First-principles data

| formula | symmetry | method | calculated electronic band gap [eV] | experiment |
|---|---|---|---|---|
| SnO5S | P2_12_12_1 | DFT-HSE06 | 4.17 | - |
| C16H38Cl2CuN6O8 | P-1 | DFT-HSE06 | 3.69 | - |
| AgLaBaS3 | Cmcm | DD-r²SCANH | 3.18 | - |
| GeO2 | Ima2 | DFT-HSE06 | 5.65 | GeO2 (rutile, P42/mnm): band gap 4.68 eV (10 K, optical absorption) |